Calculated properties

## tetragonal Zn2SiTe4 [I-42m], T/K = 600
r²SCAN+rVV10 results
wavenumber below which modes carry 50% of the heat in a polycrystal with 100 nm grains: 36 cm-1
wavenumber below which modes carry 90% of the heat in a polycrystal with 100 nm grains: 73 cm-1

## cubic Cr2Pt6B [Fm-3m], (1 1 1) surface, 4.6 Å slab
optB86b-vdW+SOC results
magnetic moment: 0.70 Bohr magnetons per atom

## cubic Ac2Nb2O7 [Fd-3m]
r²SCAN, for the best-conducting or the mean polarisation results
lowest plasmon energy for the most conductive or the average polarisation: 1.08 eV

## Ca2Ni3PdSb4 [P-4m2]
r2SCAN meta-GGA results
spectral position of the reflectivity minimum: 490 nm
reflectance R(λ_dip): 33 %

## tetragonal MgPdPt4Sb [P4/mmm]
r2SCAN meta-GGA results
phonon cutoff energy: 34 meV

## orthorhombic Ca2AuGe3 [Fmmm]
r2SCAN meta-GGA results
interband ε_2 at 3 eV: 12
interband ε_2 at 5 eV: 6.8

## NbLiCu4 [F-43m]
HSE06 hybrid DFT results
density of states within about 0.2 eV of the Fermi energy: 0.529 states/eV per atom

## orthorhombic TcMn3Po4 [Pban]
r²SCAN+rVV10 results
highest magnetic moment on any atom: 4.18 μB
μ_0M: 0.00 T

## BaBiO2(NO3) [Cm], electrons
r²SCAN + SOC results
peak τ-scaled power factor σS²/τ at room temperature: 5.7 ×10¹⁰ W/(m K² s)
peak τ-scaled power factor σS²/τ at 600 K: 5.6 ×10¹⁰ W/(m K² s)
peak τ-scaled power factor σS²/τ at 900 K: 4.6 ×10¹⁰ W/(m K² s)

## monoclinic TaNb6Mo3 [P2_1/m]
r2SCAN meta-GGA results
formation energy: -0.08 eV per atom

## trigonal Nb2SeO7 [P3]
the learned potential PET-MAD, at its own relaxed structure and not DFT's results
volume V after geometry optimisation with a machine-learned force field: 17.25 Å³/atom
MLIP formation energy (MLIP-relaxed structures): -2.132 eV per atom
ML-potential decomposition energy (negative if stable, all structures relaxed with the same potential): 104 meV/atom

## La2Mn2O3Se2 [I4/mmm], at 300 K
r2SCAN meta-GGA results
force from third-order IFCs as % of that from second-order IFCs at classical thermal displacements: 16
four-phonon percentage of the total scattering rate of heat-carrying phonons: 18
off-diagonal contribution to lattice thermal conductivity in percent: 9

## rhombohedral MgMn2SnO6 [R3], neutral Vac_Mn (site 1 of 2), supercell size: 40 atoms, reference: pure elements
r²SCAN+rVV10 results
defect formation enthalpy ΔH_f: 3.99 eV

## tetragonal CaPdBN [P4/nmm], electrons as charge carriers
HSE06 + SOC results
S (600 K, doping 1e+18 cm⁻³): -28 μV K⁻¹
S (600 K, doping 1e+19 cm⁻³): -40 μV K⁻¹
S (600 K, doping 1e+20 cm⁻³): -110 μV K⁻¹
S (600 K, doping 1e+21 cm⁻³): -78 μV K⁻¹

## monoclinic Mg7Pd2Ga2 [C2/m]
r2SCAN meta-GGA results
C44: 42.4 GPa
C55: 32.7 GPa
C66: 47.2 GPa
C15: -5.4 GPa
C25: 11.9 GPa
C35: 0.8 GPa

## monoclinic BaSe2 [C2/c]
r²SCAN + SOC results
remark: The undoped crystal's own electrons and holes change the coefficient by 10 μV/K or more up to 10¹⁹ per cm³ at 900 K, and the second set's often at heavier doping and lower temperature too. Those values, of which some even have their sign reversed, hang on the gap, and on giving electrons and holes the same relaxation time. r2SCAN usually makes a gap too narrow. HSE06 gives these bands a gap of 1.58 eV
intrinsic σ/τ along the most conductive axis at 600 K: 0.0042 ×10¹⁸ per Ω m s
intrinsic σ/τ along the most conductive axis at 900 K: 0.21 ×10¹⁸ per Ω m s
undoped electrical conductivity normalised by relaxation time τ (second principal axis, 600 K): 0.0012 ×10¹⁸ per Ω m s
undoped electrical conductivity normalised by relaxation time τ (second principal axis, 900 K): 0.057 ×10¹⁸ per Ω m s

## orthorhombic CaReO4 [Pbcn]
r2SCAN meta-GGA results
spin splitting between the valence band edges: 2.98 eV
energy of the other spin channel's band edge above the conduction band minimum: 0.22 eV

## hexagonal CoCN2 [P6_3/mmc]
HSE06 hybrid DFT results
remark: doubtful: a missing or small moment may come from starting with too little spin, or none
density of states within about 0.4 eV of the Fermi energy: 0.269 states/eV per atom

## monoclinic BiSbTe3 [C2/m]
r²SCAN+rVV10 results
bulk elastic modulus: 25 GPa

## hexagonal Zr6RuSb2 [P-62m]
PBEsol + SOC results
T_c (μ* = 0.10): 7.4 K
T_c (μ* = 0.16): 4.4 K

## tetragonal NiRh4ZnAl2 [P4/mmm]
r2SCAN meta-GGA results
formation energy: -0.71 eV per atom

## tetragonal Ac2CuGaO6 [P4/mmm]
r2SCAN meta-GGA results
max. atomic-sphere spin moment m_s: 0.75 μB

## Ta8Nb2Pd [C2/m]
r2SCAN meta-GGA results
C11: 280 GPa
C12: 165 GPa
C13: 161 GPa
C22: 282 GPa
C23: 156 GPa
C33: 280 GPa

## cubic Sc4As3Se [Pm-3m]
DFT (PBEsol) results
bulk resistivity at room temperature: 17.6 μΩ cm

## tetragonal HfSiO4 [I4_1/amd], Si_Hf-Vac_Hf complex
HSE06 hybrid DFT results
remark: the host may rearrange around Si_Hf–v_Hf(+3); another spin is within 0.1 eV
spin magnetic moment in the +3 charge state: 5 μB

## antifluorite Mg2Ge [Fm-3m]
mTASK results
calculated bandgap energy: 0.94 eV
measured: band gap = 0.57 eV (optical indirect gap)

## ML GeS on a HfTe2 electrode
r²SCAN+rVV10 results
work per unit area to rigidly separate the interface: 0.290 J m⁻²
interlayer distance: 3.34 Å
WF of the contact: 4.84 eV
change in vacuum level upon adsorption of the 2D material: 0.0325 eV

## Y2Pd4CuP3 [P-4m2]
r2SCAN meta-GGA results
P 3p PDOS per atom integrated over occupied states: 3.8
occupied P 3p band centre relative to E_F: -4.38 eV

## Rb6Mn3Br14 [P3]
HSE06 hybrid DFT results
maximum magnitude of the atomic-sphere moment μ(Mn): 4.41 μB

## monoclinic WMo2Al8 [C2/m], (1 0 0) surface, 13.5 Å slab
r2SCAN meta-GGA results
surface energy σ: 2.47 J m⁻²

## monoclinic SrAu11Ge [C2/m]
r2SCAN meta-GGA results
average Bader volume of Sr: 18.3 Å³
average Bader volume of Au: 19.9 Å³
average Bader volume of Ge: 14.5 Å³

## HfTiAu [P4/nmm]
r2SCAN meta-GGA results
total DOS at the Fermi energy calculated with SOC: 0.54 per eV per atom